Simulation summary

crystal & symmetry & case & method & result & experimental value \\
\hline
Mo3Rh5 & Amm2 & - & DFT-PBEsol & Debye characteristic temperature from elastic data 502.5 K & - \\
triclinic SrAg2SnS3Se & P1, #1 & +1.5% [010] uniaxial strain & DFT (r2SCAN) & strain energy E_s 0.493 meV/atom; applied uniaxial stress (σ > 0 for tension) 0.459 GPa & - \\
Hf4ZrN4 & I4/m & - & DFT (r2SCAN) & hafnium 5d density of states at the Fermi energy per eV per hafnium atom 0.51; zirconium 4d density of states at the Fermi energy per eV per zirconium atom 0.99; nitrogen 2p density of states at the Fermi energy per eV per nitrogen atom 0.12 & - \\
tetragonal Ba2HTeF & I-4m2, #119 & - & r2SCAN+rVV10 shifted to the HSE06 gap & refractive index n (λ → ∞) 2.17; high-frequency dielectric constant ε_∞ 4.69; refractive index at 589 nm 2.29; Δn(λ → ∞) 0.040; optical birefringence at 589 nm 0.047; direct optical absorption onset E_onset at 1 μm⁻¹ 3.03 eV & - \\
K4PbSi2Se6 & C2 & - & r2SCAN+rVV10 & formation energy -1.1 eV atom⁻¹ & - \\
Mn(BH4)2 & P-4n2 & - & r2SCAN shifted to the HSE06 gap & direct optical absorption onset E_onset at 1 μm⁻¹ 5.51 eV; calculated absorption onset energy minus bandgap 0.18 eV; direct optical absorption onset E_onset at 10 μm⁻¹ 5.58 eV; direct absorption coefficient at 589 nm 0.00 per μm; limiting efficiency of a 0.5-micrometre-thick solar cell based on the direct absorption spectrum 0.0 % & - \\
monoclinic Gd2V2O7 & C2, #5 & - & r2SCAN+U & spin splitting between the valence band edges 2.59 eV; onset of opposite-spin states above the bottom of the conduction band 1.00 eV & - \\
rhombohedral CaIn2P2 & R-3m, #166 & hole transport & HSE06 with spin–orbit coupling & S at carrier concentration 1e+18 cm⁻³ and T = 600 K 455 μV K⁻¹; S at carrier concentration 1e+19 cm⁻³ and T = 600 K 261 μV K⁻¹; S at carrier concentration 1e+20 cm⁻³ and T = 600 K 98 μV K⁻¹ & - \\
CmSI & R-3m & - & r2SCAN+rVV10 & occupied I 5p band centre relative to the VBM -1.66 eV & - \\
monoclinic Al3C & P21/m, #11 & - & DFT (r2SCAN) & energy above the convex hull of competing phases 87 meV/atom; cohesion energy 4.64 eV atom⁻¹; DOS(E_F) 0.24 per eV per atom & - \\
CuMnO2 & P-1 & -2% uniaxial strain along [100] & SevenNet-0 (machine-learned potential) & volume 12 A^3/atom & unstrained CuMnO2 (C2/m): volume = 11.38 Å³/atom (diffraction) \\
rhombohedral Y3Zn2Al7 & R-3m, #166 & neutral point defect Al_Zn, 48-atom cell, μ_i = μ_i(pure element) & PET-OMAD-S (machine-learned potential) & formation energy 0.4 eV & - \\